Computed values

Within r²SCAN+rVV10 shifted to the HSE06 gap, Rb3Dy3HfSe8 (space group R-3m) is found to have a n∞ of 2.33, a high-frequency dielectric constant of 5.41, a refractive index n (λ = 589 nm) of 2.52, a double refraction at long wavelengths of 0.169, a double refraction for 589 nm light of 0.258 and a direct absorption edge (α = 1 μm⁻¹) of 2.70 eV.
Within r2SCAN, Pr2Zr2O7 pyrochlore (at T = 300 K) is found to have a cubic anharmonic force as a percentage of the harmonic force at classical thermal displacements of 14, a four-phonon share of heat-carrying phonon scattering in per cent of 15 and a tunnelling contribution as a percentage of thermal conductivity of 30.
Within r²SCAN+U, ZnNiGaO4 (space group C2/c, No. 15) is found to have an E(VB) − E(VB−1) in the spin channel of the valence-band maximum of 0.82 eV.
Within r2SCAN, Ca3CrN4 (space group Pbca) is found to have a hole effective mass along the b axis of 4.0 m0, a hole effective mass along the c axis of 5.1 m0 and an effective hole mass parallel to a of 9.1 m0.
Within r2SCAN, Cd4BeO5 (space group P-421m, No. 113) is found to have a total magnetic moment per atom of 0.00 μ_B/atom.
Within r2SCAN, Ho2O2Se (space group P-3m1) (remark: 4f levels left out) is found to have an energy above the hull (EAH) of 0.0 meV per atom and a density of 8.67 g/cm³.
In the lab, Sr2CuTeO6 (I4/m) shows an ordered moment of 0.69 μB (tetragonal double perovskite, powder, for Cu, 1.5 K, neutron diffraction). Within r2SCAN, double perovskite Sr2CuTeO6 is found to have a highest spin moment in any atom-centred sphere of 0.68 μ_B.
Zr2Pd2InBi (space group I-42d) (at 600 K) was studied in r2SCAN, where its frequency at which the normalised accumulated lattice thermal conductivity for 100 nm crystallites reaches 50% equals 54 cm-1 and its frequency at which the normalised accumulated lattice thermal conductivity for 100 nm crystallites reaches 90% equals 136 cm-1.